Calculated properties

Sr₂ZnTe₂F₂ in P4̄m2, tetragonal, ε_biax = +2.4% in the (100) plane
functional: PBEsol
V/N: 24.1 A^3/atom

RbPaS₃ in Pm3̄m, cubic, chlorine atom occupying a sulfur lattice site (Cl_S)
functional: r²SCAN+rVV10 with HSE06 band edges
luminescence band width at room temperature for capture of a hole by the defect with charge 0: 0.30 eV

Sc₂InIO₈ in Cmmm, orthorhombic
functional: r2SCAN
I 5p electron count per atom (filled states): 1.4
occupied I 5p band centre relative to the VBM: -6.56 eV
O 2p electron count per atom (filled states): 5.0
occupied O 2p band centre relative to the VBM: -2.38 eV

amorphous Ge₃₇Te₃₉Se₂₄
functional: r²SCAN with HSE06's shift
remark: a learned potential made the glass
index of refraction at 1550 nm: 3.707

Tl₂Hg₃Se₄ in C2/c, monoclinic
functional: r²SCAN+rVV10
V/N: 27.7 A^3/atom
experimental value: volume = 27.26 Å³/atom (293 K, diffraction)

RaMgPH in P3m1, trigonal, ε_biax = +0.5% in the (0001) plane
functional: HSEsol
frequency of the lowest Γ-point optical mode (negative values denote imaginary frequencies): 126.2 1/cm

Ge₈Se₇S in P1̄, triclinic, nitrogen atom occupying a selenium lattice site (N_Se), 2i Wyckoff site with reduced coordinates (0.39, 0.41, 0.65)
functional: HSE06
remark: further charges may be stable
E(−/0) - E_VBM: 0.08 eV
E_CBM - E(−/0): 1.34 eV

TiTaPtAl3 in Amm2
functional: WC
N(E) within ~0.4 eV of EF: 0.486 states/eV per atom

HfPtPdCu in I4̄m2, tetragonal, ε_biax = +2.4% in the (001) plane
functional: r2SCAN
frequency of the lowest Γ-point optical mode (negative values denote imaginary frequencies): 118.4 1/cm

CaCo₂P₂ in I4/mmm, tetragonal
functional: r2SCAN
formation energy from the elements: -0.86 eV/atom

MoCr₂MnAl₂ in P4mm, tetragonal, (001)-oriented surface, outermost layer Al, subsurface Mn and, on the other side, outermost layer Cr, subsurface Cr and Al
functional: r2SCAN
mean surface excess energy per unit area: 1.89 J/m²
tensile surface stress averaged over both faces and all in-plane directions: 1.7 N/m

SrMg₂Hf₂O₇ in I4/mmm, tetragonal
functional: r2SCAN
energy separation between the two highest valence bands: 0.01 eV

hexagonal Na₃Sb in P6₃/mmc, hexagonal, recoil-free γ-ray resonance absorption by antimony-121
functional: r²SCAN+rVV10
δIS (Sb, rel. to InSb): 1.24 mm/s
quadrupole coupling eQV_zz at the Sb site: -1.27 mm/s
Sb-site Vzz: 2.89 ×10²¹ V/m²
asymmetry parameter η of the Sb EFG tensor: 0.00

TbMo₆Se₈ in R3̄, rhombohedral
functional: r2SCAN
elastic tensor component C15: 1.9 GPa

titanium dioxide (100) [P4₂/mnm]/potassium bromide (100)
functional: r²SCAN+rVV10 with HSE06 band edges
hole barrier from TiO₂ into KBr: -0.878 eV
electron barrier from KBr into TiO₂: -3.02 eV

Y₂AuSi in P2₁/m, monoclinic
functional: r2SCAN
distance between the nearest gold and silicon atoms: 2.74 Å
distance between the nearest yttrium and gold atoms: 3.00 Å

Na₂Sb₂(C₂O₄)F₆ in C2/c, monoclinic
functional: r2SCAN
mass per unit volume: 3.68 g/cm³
decomposition energy ΔEd (compound minus competing phases): 29 meV per atom
E_coh: 4.55 eV/atom

Tb₂CdGe₂ in P4/mbm, tetragonal
functional: r2SCAN
distance between nearest germanium atoms: 2.50 Å
distance between the nearest cadmium and germanium atoms: 2.91 Å
distance between the nearest terbium and germanium atoms: 2.95 Å

CaSc2Se4 in Cmcm
functional: r2SCAN
band gap pressure coefficient: -45.6 meV/GPa
calculated band gap volume deformation potential: 2.96 eV
calculated V(∂Eg^dir/∂V): 1.88 eV
bulk modulus (K): 65.0 GPa

elpasolite K₂NaYF₆, n-type conduction
functional: r²SCAN with spin–orbit coupling
S (300 K, doping 1e+18 cm⁻³): -420 μV K⁻¹
S (300 K, doping 1e+19 cm⁻³): -227 μV K⁻¹
S (300 K, doping 1e+20 cm⁻³): -76 μV K⁻¹

Ba₂Ni₃As₄ in Fmmm, orthorhombic
functional: r2SCAN
avg. Bader vol. (Ba): 27.6 Å^3
avg. Bader vol. (Ni): 14.6 Å^3
avg. Bader vol. (As): 26.6 Å^3

CsDyS₂ in R3̄m, rhombohedral
functional: r²SCAN+rVV10
energy separation between the two highest valence bands: 0.00 eV

Sr₂Co₂GaGe in P4mm, tetragonal, at the lattice parameters of Sr₂Ir₂GaGe
functional: PBEsol
N(E) within ~0.2 eV of EF: 0.774 states/eV per atom
electron spin polarization in an energy window around EF: 26.87 %
highest spin magnetic moment among all atomic sites: 0.384 μB

CuMn₅(PO₄)₄ in P2₁, monoclinic
functional: r²SCAN+U
elastic shear modulus: 38.5 GPa
elastic modulus: 98.2 GPa
Poisson ratio: 0.28
mass per unit volume: 3.83 g/cm³
bulk modulus (K): 70.7 GPa
universal elastic anisotropy (AU): 0.40